{"compound": "ScPo (scandium polonide)", "space_group": "P63/mmc, no. 194", "method": "optB88-vdW", "N(E) within ~0.2 eV of E_F [states/eV per atom]": 0.967}
{"compound": "C40 tantalum disilicide", "method": "PBEsol + spin-orbit coupling", "dimensionless electron–phonon coupling (EPC) strength λ": 0.40, "relative contribution of the three lowest phonon branches to λ [%]": 30, "superconducting T_c [K]": 0.44, "superconducting critical temperature T_c (anisotropic calculation) [K]": 0.46, "McMillan superconducting critical temperature [K]": 0.51, "Allen-Dynes superconducting critical temperature [K]": 0.52, "expt.": "superconducting temperature = 0.35 K (on a single crystal)"}
{"compound": "SnPb2SeTe2", "space_group": "P1, no. 1", "system": "neutral Te vacancy (V_Te) (site 2 of 4), 24-atom host supercell", "method": "GGA-PBEsol", "mean radial displacement of the defect's first coordination shell (positive outward) [Å]": -0.118, "maximum host-atom displacement [Å]": 0.253}
{"compound": "Ba2Se3", "space_group": "Cmc21, no. 36", "system": "Ba-site Ca (Ca_Ba), substitution level 1/12", "method": "GGA-PBEsol", "substitution energy E_sub [eV]": 0.49}
{"compound": "Sb2S3 (antimony trisulfide)", "space_group": "P21/c, no. 14", "method": "r2SCAN + spin-orbit coupling", "thermopower of the undoped material at 900 K assuming DOS-proportional scattering [μV/K]": -478}
{"compound": "GaCoCuO4", "space_group": "Imma, no. 74", "method": "r2SCAN+U", "m*_DOS (electrons) [m_e]": 3.0, "CB effective density of states at room temperature [cm⁻³]": 1.3e+20, "separation between the lowest conduction band and the next one of the same spin [eV]": 0.00, "hole effective mass m_h* [m_e]": 1.8, "hole DOS effective mass [m_e]": 3.1, "valence-band effective DOS at room temperature [cm⁻³]": 1.4e+20}
{"compound": "Ir4Rh2RuFe", "space_group": "P4/mmm, no. 123", "method": "r²SCAN", "Fe 3d orbital occupancy per atom": 6.5, "Fe 3d-band center vs. E_F (occupied states) [eV]": -3.38, "Ru 4d orbital occupancy per atom": 7.2, "Ru 4d-band center vs. E_F (occupied states) [eV]": -3.03, "Rh 4d orbital occupancy per atom": 8.2, "Rh 4d-band center vs. E_F (occupied states) [eV]": -3.32}
{"compound": "Zn3MoO6", "space_group": "R3", "method": "r²SCAN", "static dielectric constant κ": 27.1}
{"compound": "AgZnSO4F", "space_group": "C2/c", "method": "SevenNet-l3i5 (machine-learned potential)", "bulk modulus K [GPa]": 62}
{"compound": "In2TiO5 (indium titanate)", "space_group": "Pnma, no. 62", "system": "H interstitial defect (H_i)", "method": "r2SCAN with HSE06 band edges", "(+1/0) level relative to the valence band maximum [eV]": 3.68, "(+1/0) level's depth below the conduction band minimum [eV]": 0.01}
{"compound": "Zn4As2P", "space_group": "Fd-3m, no. 227", "method": "r²SCAN", "Re ε_r at 633 nm wavelength": 5.0, "ε_2 at 633 nm": 6.0}
{"compound": "amorphous Nb67Ti20Pb13 oxide", "method": "r2SCAN with HSE06's shift", "remark": "a learned potential made the glass", "calculated Tauc band gap [eV]": 4.033, "refractive index at a wavelength of 633 nm": 2.172}
{"compound": "Sc3Li4SbS8", "space_group": "R-3m, no. 166", "method": "r²SCAN", "E_above_hull [meV per atom]": 22, "atomization energy per atom [eV atom⁻¹]": 4.48, "density [g/cm^3]": 3.02, "formation energy with SOC [eV atom⁻¹]": -1.690}
{"compound": "MgKRbCl4", "space_group": "I4mm, no. 107", "method": "GGA-PBEsol", "electron effective mass [m_e]": 0.40}
{"compound": "RbBa3O2", "space_group": "Cmcm", "method": "r²SCAN", "minimum plasma energy over polarizations [eV]": 1.09, "ratio of the two largest principal plasma energies (smaller/larger)": 0.88, "solar absorptivity of a planar surface [%]": 52, "daylight transmittance at a film thickness of 10 nm [%]": 92, "plasmonic FOM (−Re ε/Im ε) at 633 nm": 1.03, "reflectance at 633 nm [%]": 44}
{"compound": "Au2AcKAs2", "space_group": "P-3m1, no. 164", "method": "r2SCAN+rVV10", "V/N [Å³ per atom]": 26.0}
{"compound": "gahnite (zinc aluminate)", "system": "(110) facet, outermost layer half a plane of Al, subsurface O", "method": "r²SCAN", "surface energy σ [J/m^2]": 2.56}
{"compound": "Ru2SrB2", "space_group": "I4/mmm, no. 139", "method": "r²SCAN", "dimensionless electron–phonon coupling (EPC) strength λ": 0.37, "relative contribution of the three lowest phonon branches to λ [%]": 28, "superconducting T_c [K]": 0.17, "superconducting critical temperature T_c (anisotropic calculation) [K]": 0.23, "McMillan superconducting critical temperature [K]": 0.21, "Allen-Dynes superconducting critical temperature [K]": 0.21}
{"compound": "beta-HgS", "space_group": "F-43m", "system": "S vacancy, in the growth that favours it most", "method": "r2SCAN+rVV10 with HSE06 band edges", "remark": "further charges may be stable", "formation energy (E_F = E_g/2) [eV]": 0.21}
{"compound": "In3AsTe3", "space_group": "Cm, no. 8", "method": "HSE", "net magnetic moment μ [μB per atom]": 0.00}
{"compound": "(100)-oriented tetragonal Ru2Ge3 surface", "system": "outermost layer half a plane of Ge, subsurface Ge and 2 Ru, from the bulk band edges", "method": "HSE", "CBM depth below vacuum [eV]": 3.73}
{"compound": "Ag3SrSi2", "space_group": "P6/mmm, no. 191", "method": "vdW-DF2", "wavenumber of the lowest-lying optical phonon at the Brillouin zone centre (negative if imaginary) [cm-1]": 36.50}
{"compound": "Hf3CN2", "space_group": "P-3m1", "method": "mBEEF", "remark": "doubtful: it includes the strain energy of another functional's geometry", "E_form [eV atom⁻¹]": -1.61}
{"compound": "C16H16Ag2F6N2O6S4", "space_group": "P-1, no. 2", "method": "HSE", "calculated E_gap [eV]": 3.92}
{"compound": "Nb3FeBi6O18", "space_group": "P1, no. 1", "method": "r²SCAN", "modulus of elasticity in shear [GPa]": 48, "Young's modulus E [GPa]": 117}
{"compound": "NbKS2", "space_group": "P63/mmc, no. 194", "method": "G0W0@r2SCAN, with spin-orbit coupling where it matters, at 300 K", "G0W0 electron density-of-states effective mass [m_e]": 2.39}
{"compound": "CrMnCa2N4", "space_group": "Pmmn, no. 59", "method": "r²SCAN", "net magnetic moment μ [μB per atom]": 0.00}
{"compound": "VAgOF4", "space_group": "P21/c, no. 14", "system": "holes", "method": "HSE06 + spin-orbit coupling", "remark": "The holes are so heavy that they may hop rather than move in bands, which the calculation assumes", "S (900 K, doping 1e+18 cm⁻³) [μV/K]": 816, "S (900 K, doping 1e+19 cm⁻³) [μV/K]": 618, "S (900 K, doping 1e+20 cm⁻³) [μV/K]": 419, "S (900 K, doping 1e+21 cm⁻³) [μV/K]": 220}
{"compound": "MgCl2·10H2O", "space_group": "C2/m, no. 12", "method": "HSE", "calculated E_gap [eV]": 6.54}
{"compound": "SnMnTl2F6", "space_group": "R-3, no. 148", "method": "r2SCAN+U shifted to the HSE06 gap", "RI at 589 nm (polarization ⊥ c)": 1.93, "refractive index n_c at 589 nm": 1.98}
{"compound": "GaZnPt", "space_group": "P-62m, no. 189", "method": "GGA-PBEsol", "remark": "without LO-TO splitting", "maximum zone-center phonon frequency (no LO-TO splitting) [cm-1]": 231}
{"compound": "Rb4Sn3GeSb2Bi2", "space_group": "Cm", "method": "PET-OMat-S+D3(BJ) (machine-learned potential)", "v_t (polycrystal) [km/s]": 1.479, "Θ_D (elastic) [K]": 146.0}